Measured properties

formula	cell volume V (experimental) [Å³]
UBe13 (NaZn13 type, Fm-3c, Z = 8, X-ray diffraction)	1079
CrN (Fm-3m, Z = 4, diffraction)	71.16
Li4PuO5 (tetragonal, I4/m, Z = 2)	197.1
MgMnSiO4 (alloy, Pnma, Z = 4, powder X-ray diffraction)	307.7
La3Ni4Si4 (Immm, 22 atoms per cell, X-ray diffraction)	406.7
CuNiSb2 (P-3m1, Z = 1, 300 K, synchrotron powder XRD)	73.17
CdTe (diamond-like, F-43m, 8 atoms per cell)	269.6
Na3LaMn3As3O15 (P63/m, Z = 2, 293 K, diffraction)	651.7